Compound, Space group, Case, Theory, Remark, Result, experiment
AgCuSn2, Pmm2, -, MACE-MPA-0 (machine-learned potential), -, lowest optical phonon at the zone centre (negative if imaginary) 31.18 cm⁻¹, -
B1 NaF, -, -, GGA-PBE, -, volume 13.1 Å³/atom, "volume 12.49 Å³/atom (341 K, diffraction)"
wurtzite SiGe, P63mc, +3.6% biaxial strain in the (0001) plane, SevenNet-l3i5 (machine-learned potential), -, volume 23.1 Å³/atom, -
calcite-type SrCO3, -, -, r²SCAN, -, density 3.40 g/cm³; energy above competing phases 53 meV/atom, "SrCO3 (strontianite, Pnma): density 3.78 g/cm³ (from specific gravity)"
TiNbAlC, P-6m2, -, r²SCAN, -, lowest optical phonon at the zone centre (negative if imaginary) 91.14 cm⁻¹; resistivity from phonons at 300 K (in the basal plane) 19.19 μΩ cm; resistivity from phonons at 300 K (along c) 38.25 μΩ cm; electron-phonon coupling constant λ 0.225; electrons' mean free path at 300 K 9.934 nm, TiNbAlC (P63/mmc): resistivity 78 μΩ cm (300 K)
Ba2CaMoO6, Fm-3m, +1.5% biaxial strain in the (001) plane, GGA-PBE, -, theoretical smallest direct gap 2.126 eV, -
A7 Sb, -, "substitutional Si (Si_Sb), 1 in 32", r²SCAN, -, substitution energy 0.73 eV, -
CsSrPS4, P21/m, -, GGA-PBE, -, energy of formation -1.21 eV/atom, -
CsTlTa2S6, P3m1, -, r²SCAN, -, density 5.48 g/cm³; energy above competing phases 51 meV/atom; cohesive energy 4.76 eV/atom, -
BeTe, F-43m, "density: 18, kelvin: 300, masses: electron 1.07 hole 1.39", py-sc-fermi, -, log10 of the free holes per cm³ at 300 K 17.7, -
NaLi(NO3)2, Pc, -, r²SCAN, without LO-TO splitting, top optical phonon 1466 cm-1, -
InSnSeCl, Pmn2_1, -, rev-vdW-DF2, -, density 5.18 g/cm³, -
MnSe, P-3m1, -, LDA, -, largest spin moment on one atom 4.220 μB, -
K4B10O15(OH)4, C2/c, -, HSE, -, theoretical band gap 7.01 eV, -
B2 RuGa, -, -, r²SCAN, -, phonon-limited resistivity at 300 K 10.7 μΩ cm, -
RbKNa2Br4, R-3m, -, the Bethe-Salpeter equation (on r2SCAN's bands), -, binding energy of the lowest singlet exciton by the Bethe-Salpeter equation 0.755 eV; height of the first bright exciton above the lowest singlet 0.000 meV; total oscillator strength of the first bright exciton 2.56 per nm³; best-polarised oscillator strength of the first bright exciton 7.7 per nm³; height of the lowest singlet exciton above the lowest triplet 121.4 meV, -